First-principles data

crystal & symmetry & system & measured & theory & average volume per atom [Å^3/atom] \\
\hline
RuMgBaP & P4/nmm & - & - & r2SCAN+rVV10 & 26.0 \\
stannite-type ZnCu₂SiTe₄ & - & - & - & SOGGA & 25.7 \\
B2 ruthenium aluminide & Pm-3m & - & volume 13.39 Å³/atom (diffraction) & r2SCAN+SOC & 13.3 \\
1T''-niobium ditelluride & - & +0.75% uniaxial deformation along [010] & unstrained NbTe2 (C2/m): volume 26.20 Å³/atom (diffraction) & LDA & 25.3 \\
Ni4ZnAl3 & Pmmm & - & - & r²SCAN & 11.7 \\
Mo₄V₃Sr₃S₁₄F₃ & P-6 & - & - & r²SCAN & 19.5 \\
Pd2Zn3Si & Fd-3m & - & - & r²SCAN & 14.6 \\
Nd2Nb3Si4 & Pnma & - & - & r²SCAN & 19.0 \\